Computed values

PBEsol gives InSb a cell volume per atom of 34.6 Å³ per atom. In experiments on it, the volume is 34.12 Å³/atom (diffraction).
HSE06 predicts that rhombohedral CaTiCl₆ (space group R-3) has a calculated bandgap of 3.37 eV.
r2SCAN gives monoclinic Ba₃Cu₄Ga₂ (space group C2/m) a formation energy from the elements of -0.20 eV per atom.
GAM predicts that tetragonal Cr₂Tl (space group I4/mmm) has a lowest optical phonon frequency at Γ (imaginary shown as negative) of 149.4 cm⁻¹.
HSE03 predicts that orthorhombic Se (space group C222₁) has a calculated bandgap of 1.40 eV. In the lab, Se (gray, helical chains, P3121) shows a band gap of 1.84 eV.
PBEsol predicts that monoclinic SnPb₂STe₂ (space group C2/m) (Immm order) (remark: doubtful: it relaxed to a cell whose proportions differ from the given one's by over 8%) has a cell volume per atom of 30.2 Å³ per atom.
r2SCAN with HSE06 band edges predicts that O vacancy in La2W2O9 (space group P-1) (site 2i at 0.18 0.53 0.9) (remark: further charges may be stable) has a number of unpaired electrons per defect of charge +2 of 0.00, a number of unpaired electrons per defect of charge +1 of 1 and a number of unpaired electrons per defect of charge 0 of 0.00.
HSE06 with spin–orbit coupling gives electrons in double perovskite Sr₂YSbO₆ an absolute Seebeck coefficient S(T = 300 K) at doping level N = 1e+18 cm⁻³ of -382 μV K⁻¹, an absolute Seebeck coefficient S(T = 300 K) at doping level N = 1e+19 cm⁻³ of -194 μV K⁻¹, an absolute Seebeck coefficient S(T = 300 K) at doping level N = 1e+20 cm⁻³ of -61 μV K⁻¹ and an absolute Seebeck coefficient S(T = 300 K) at doping level N = 1e+21 cm⁻³ of -39 μV K⁻¹.